ordered Cs₀.₅K₀.₅Te₀.₅Se₀.₅ (P3m1) by r²SCAN -> mean electron effective mass 0.37 m_e
Ba3Al5 (P63/mmc) by r²SCAN -> volume 30.1 Å³/atom
ordered Sr₀.₅Ca₀.₅InSn₄ (C2/m) by vdW-DF2 (remark: doubtful: it includes the strain energy of another functional's geometry) -> formation energy -0.05 eV/atom
BaGaNaSe₃ (Pnma) by r2SCAN+rVV10 -> energy above hull 0.0 meV/atom, cohesive energy 3.92 eV/atom, density 4.63 g/cm³
B₂NP (P3m1), (101̄0) biaxial strain, ε = +2% by r²SCAN -> computed smallest direct gap 0.819 eV
AgP₂Se₆Tm (P3̄1c) by HSE06 (remark: 4f levels left out) -> computed band gap 2.49 eV
Ge₄LaRh₆ (P6̄m2) by r²SCAN -> plasma energy (a) 2.9 eV, plasma energy (c) 3.6 eV
eta-carbide CMo₆Ni₆ by r²SCAN -> density 9.84 g/cm³, energy above competing phases -3 meV/atom, cohesive energy 5.41 eV/atom, states at Fermi level 0.97 per eV per atom
AlB2-type gadolinium diboride(112̄0) slab, 4.9 Å thick film by HSE06 (remark: doubtful: it includes the strain energy of another functional's geometry) -> surface energy 2.07 J/m2
ordered In₀.₅Ga₀.₅Se (C2/m), two-dimensional structure, 2 monolayers by HSE06+D3 -> cleavage energy 0.19 J/m2
Cu₂Nd₄O₇ (C2/m), hole carriers by r2SCAN+SOC -> highest power factor over relaxation time (300 K) 9.4 ×10¹⁰ W/(m K² s), highest power factor over relaxation time (600 K) 15 ×10¹⁰ W/(m K² s), highest power factor over relaxation time (900 K) 21 ×10¹⁰ W/(m K² s)
Cu2Al2S2TeSe (P1) by PET-OMAD-S (machine-learned potential) -> volume 20.8 Å³/atom
PdSbSn (P2₁/c) by r²SCAN -> permittivity at 633 nm (ε1) 0.70, permittivity at 633 nm (ε2) 32
AgAl₂Mg₃Y₃ (P6̄2m) by r²SCAN -> bulk modulus 61 GPa
Rb₂STe₂Tl₂ (C2/m) by HSE06 -> computed band gap with spin-orbit coupling 0.00 eV
ordered MgSn₀.₅Si₀.₅N₂ (I4̄2m), -1.5% [100] uniaxial strain by r2SCAN+D3(BJ) -> volume 11.9 Å³/atom
CA6 (CaAl₁₂O₁₉) (P6₃mc), T = 300 K by r²SCAN -> median free path (heat carriers) 2.7 nm, median speed (heat carriers) 2.7 km/s, median lifetime (heat carriers) 1.1 ps
Ti₂W₃(0001) slab (R3̄m), 4.6 Å thick film by GGA-PBEsol -> surface energy 2.66 J/m2
C₂HfSc (P6₃/mmc) by OFR2 -> density of states within about 0.2 eV of the Fermi level 0.478 states/eV per atom
MoRh₆Ta (P4/mmm) by r²SCAN -> resistivity times mean free path along worst axis 10.4 ×10⁻¹⁶ Ω m²
Ca2ZnAsN (P21/m) by r²SCAN -> bulk over shear modulus 1.57, longitudinal sound speed 5.51 km/s, transverse sound speed 3.23 km/s, mean sound speed 3.58 km/s, Debye temperature 396 K, minimum lattice thermal conductivity 0.92 W/(m K)
CoGaIrY₂ (Imm2) by r²SCAN -> bulk modulus 110 GPa
AsOSbSr₄ (I4mm), conduction-band electrons by HSE06+SOC -> Seebeck coefficient at 900 K (doping 1e+18 per cm³) -502 μV/K, Seebeck coefficient at 900 K (doping 1e+19 per cm³) -308 μV/K, Seebeck coefficient at 900 K (doping 1e+20 per cm³) -140 μV/K
trigonal selenium (P3₁21), sheared by +3.38% between the [0001] and [11̄00] axes by r2SCAN+rVV10 -> computed smallest direct gap 1.137 eV; vs experimental value: unstrained Se (P3221): smallest direct gap 1.95 eV (at an unstated temperature)